At the PET-OMAD-S (machine-learned potential) level, NbAu<sub>2</sub>Ag intermetallic (P4/mmm, tetragonal) (remark: without LO-TO splitting) shows a top optical phonon of 193 cm⁻¹.

According to PET-MAD-S 1.6 (machine-learned potential), Ca<sub>2</sub>ZnTe<sub>3</sub> (calcium zinc telluride) (P-3m1, trigonal) (remark: without LO-TO splitting) has a top optical phonon of 235 cm⁻¹.

According to r²SCAN, CaAg<sub>2</sub>TiF<sub>8</sub> (calcium silver titanium fluoride) (P2/m, monoclinic) (remark: has imaginary modes; without LO-TO splitting) has a top optical phonon of 586 cm⁻¹.

At the MACE-MPA-0 (machine-learned potential) level, Pd<sub>3</sub>IrGe<sub>4</sub> (palladium iridium germanide) (C2/m, monoclinic) (remark: without LO-TO splitting) shows a top optical phonon of 216 cm⁻¹.

According to AM05, NaLiBe<sub>2</sub>Sb<sub>2</sub> (sodium lithium beryllium antimonide) (P-3m1, trigonal) (+2.4% uniaxial strain parallel to [11-20]) (remark: without LO-TO splitting) has a top optical phonon of 468 cm⁻¹.

According to rVV10, VO<sub>2</sub>At (Cmcm, orthorhombic) (cell parameters taken from TaO<sub>2</sub>At) (remark: without LO-TO splitting) has a top optical phonon of 593 cm⁻¹.

At the PET-OMAD-S+D3(BJ) (machine-learned potential) level, LiHf2N3 (P-3m1) (remark: without LO-TO splitting) shows a top optical phonon of 680 cm⁻¹.

According to LDA, rock-salt strontium monoxide (Fm-3m, cubic) (-2.4% uniaxial strain parallel to [111]) (remark: without LO-TO splitting) has a top optical phonon of 226 cm⁻¹. As measured, unstrained SrO (Fm-3m) has a highest zone-centre phonon of 224 cm⁻¹.

According to r²SCAN, Cs<sub>2</sub>Na<sub>3</sub>LiAsP (Pm, monoclinic) (remark: without LO-TO splitting) has a top optical phonon of 305 cm⁻¹.

According to HSE06, Nb5Mn (Cmmm) (remark: without LO-TO splitting) has a top optical phonon of 270 cm⁻¹.

At the r²SCAN level, Ba<sub>2</sub>Cu<sub>2</sub>CoO<sub>2</sub>S<sub>2</sub> (I4/mmm, tetragonal) (remark: without LO-TO splitting) shows a top optical phonon of 470 cm⁻¹.

According to MACE-MPA-0 (machine-learned potential), AuPt<sub>2</sub>Zn intermetallic (I-4m2, tetragonal) (remark: without LO-TO splitting) has a top optical phonon of 155 cm⁻¹.

At the HSE03 level, CsSn4Bi3 (P4/mmm) (remark: without LO-TO splitting) shows a top optical phonon of 141 cm⁻¹.

According to r2SCAN+rVV10, Tl3VSe4 (I-43m) (remark: without LO-TO splitting) has a top optical phonon of 376 cm⁻¹. When Tl3VSe4 (I-43m) is measured, the highest zone-centre phonon is 366 cm⁻¹ (at 300 K, by Raman spectroscopy).

At the r2SCAN+U level, Ca<sub>2</sub>CrF<sub>8</sub> (calcium chromium fluoride) (P-1, triclinic) (remark: has imaginary modes; without LO-TO splitting) shows a top optical phonon of 682 cm⁻¹.

At the MACE-MPA-0 (machine-learned potential) level, calcium diantimonide (CaSb<sub>2</sub>) (P2<sub>1</sub>/m, monoclinic) (remark: without LO-TO splitting) shows a top optical phonon of 160 cm⁻¹.

At the PET-OMat-S (machine-learned potential) level, MoMnGe (molybdenum manganese germanide) (P-62m, hexagonal) (remark: doubtful: it relaxed to a cell whose proportions differ from the given one's by over 8%; without LO-TO splitting) shows a top optical phonon of 338 cm⁻¹.

According to PBEsol, CaNi<sub>4</sub>O<sub>8</sub> (calcium nickel oxide) (R-3m, rhombohedral) (remark: without LO-TO splitting) has a top optical phonon of 608 cm⁻¹.

At the MACE-MPA-0 (machine-learned potential) level, Mg2Ni2Si3 (C2/m) (remark: without LO-TO splitting) shows a top optical phonon of 334 cm⁻¹.

According to HSE06, HfNbSi<sub>2</sub>C<sub>4</sub> (P3m1, trigonal) (remark: without LO-TO splitting) has a top optical phonon of 828 cm⁻¹.

According to r²SCAN, ZnSn5 (Cmmm) (remark: doubtful: it relaxed to a cell whose proportions differ from the given one's by over 8%; without LO-TO splitting) has a top optical phonon of 148 cm⁻¹.

At the r²SCAN level, ZnTeO<sub>4</sub> (P2/c, monoclinic) (at 4 GPa) (remark: without LO-TO splitting) shows a top optical phonon of 809 cm⁻¹.

At the r2SCAN+U level, Co5GaS8 (F-43m) (remark: without LO-TO splitting) shows a top optical phonon of 409 cm⁻¹.

At the PET-MAD-S 1.6 (machine-learned potential) level, Ga<sub>2</sub>AlBP<sub>4</sub> (P3m1, trigonal) (remark: without LO-TO splitting) shows a top optical phonon of 695 cm⁻¹.

At the HSE06 level, BaCo2Ge2 (I4/mmm) (remark: without LO-TO splitting) shows a top optical phonon of 313 cm⁻¹.

At the r2SCAN+rVV10 level, InGeAsS (P3m1, trigonal) (remark: without LO-TO splitting) shows a top optical phonon of 298 cm⁻¹.

According to r²SCAN, C49 TiSi2 (Cmcm) (+2% biaxial strain in the (100) plane, other dimensions held) (remark: without LO-TO splitting) has a top optical phonon of 450 cm⁻¹.

According to r²SCAN, chalcopyrite zinc silicon diarsenide (I-42d, tetragonal) (remark: without LO-TO splitting) has a top optical phonon of 396 cm⁻¹.

According to HSE06, LaYS<sub>2</sub> (lanthanum yttrium sulfide) (P4/mmm, tetragonal) (remark: without LO-TO splitting) has a top optical phonon of 303 cm⁻¹.

At the MACE-MPA-0 (machine-learned potential) level, Z-phase TaCrN (biaxial ε<sub>∥</sub> = -1.5%, (001) plane) (remark: without LO-TO splitting) shows a top optical phonon of 433 cm⁻¹.

According to r2SCAN+U, Sr<sub>3</sub>LaCr<sub>2</sub>Mo<sub>2</sub>O<sub>12</sub> (Pm, monoclinic) (remark: has imaginary modes; without LO-TO splitting) has a top optical phonon of 804 cm⁻¹.

According to rev-vdW-DF2, AuGaSTe (R3m, rhombohedral) (remark: without LO-TO splitting) has a top optical phonon of 230 cm⁻¹.